Calculated properties

Compound & Symmetry & System & Theory & Theoretical band-gap energy [eV] & experiment \\
\hline
BaCuPS$_{4}$ & I$\bar{4}$ & - & HSE06 & 3.15 & - \\
CsSc(SeO$_{3}$)$_{2}$ & Pnma & geometry: r2SCAN & DD-RSH-CAM with spin-orbit coupling & 7.83 & optical gap = 5.2 eV (298 K, UV-vis diffuse reflectance) \\